Calculated properties

As measured, BrNa (Fm-3m) has a volume of 26.64 Å³/atom (diffraction).
Q: What does DFT-PBEsol give for rock-salt BrNa (Fm-3m, no. 225)?
A: The volume per atom is 25.9 Å³ per atom.

Q: What does r2SCAN+rVV10 give for the potassium iron arsenide KFe2As2 (I4/mmm, no. 139)?
A: The volume per atom is 21.1 Å³ per atom.

When AgCuSe (Pmmn) is measured, the volume is 17.57 Å³/atom (diffraction).
Q: What does DFT-r2SCAN give for the silver copper selenide AgCuSe (P4/nmm, no. 129)?
A: The volume per atom is 17.6 Å³ per atom.

Task: estimate the DFT-r2SCAN result for the potassium sodium zinc phosphide K2NaZn3P3 (P-6m2, no. 187).
Answer: volume per atom 23.0 Å³ per atom

Task: estimate the DFT-r2SCAN result for the scandium rhodium germanide ScRhGe (Pnma, no. 62).
Answer: volume per atom 16.6 Å³ per atom

Q: What does DFT-HSE06 give for Rb2NaSc(BO3)2 (P-3m1)?
A: The volume per atom is 12.9 Å³ per atom.

Measurements on unstrained Al4C3 (R-3m) find a volume of 11.42 Å³/atom (diffraction).
Q: What does PBE+D3(BJ) give for rhombohedral Al4C3 (R-3m, no. 166) (under biaxial strain of +1% in the (0001) plane)?
A: The volume per atom is 11.5 Å³ per atom.

Q: What does DFT-PBE give for infinite-layer CaCuO2?
A: The volume per atom is 12.1 Å³ per atom.

Experiment gives unstrained BGeLiO4 (I-4) a volume of 9.99 Å³/atom (diffraction).
Task: estimate the DFT-PBEsol result for BGeLiO4 (I-4, no. 82) (under biaxial strain of -0.8% in the (001) plane).
Answer: volume per atom 10.0 Å³ per atom

Q: What does r2SCAN+rVV10 give for GaSnO(BO3) (Pmc21)?
A: The volume per atom is 12.1 Å³ per atom.

Measurements on Ba2CaWO6 (I4/m) find a volume of 14.81 Å³/atom (diffraction).
Task: estimate the DFT-HSE06 result for Ba2CaWO6 (I4/m).
Answer: volume per atom 14.8 Å³ per atom

Task: estimate the DFT-r2SCAN result for the thallium zinc bromide Tl2ZnBr4 (P42/mcm, no. 132).
Answer: volume per atom 32.8 Å³ per atom